crystal; space group; functional; magnetic moment [μB per atom]; experimental value
Ag3CdCl6; P21/c; DFT (r2SCAN); 0.09; -
BiCrO4; P21/c; r²SCAN+U+rVV10; 0.17; -
SrIn2As2; P63/mmc; DFT (r2SCAN); 0.00; -
GdTiO3; Pnma; DFT (r2SCAN); 1.20; saturation moment per atom = 1.2 μB (single crystal, magnetometry)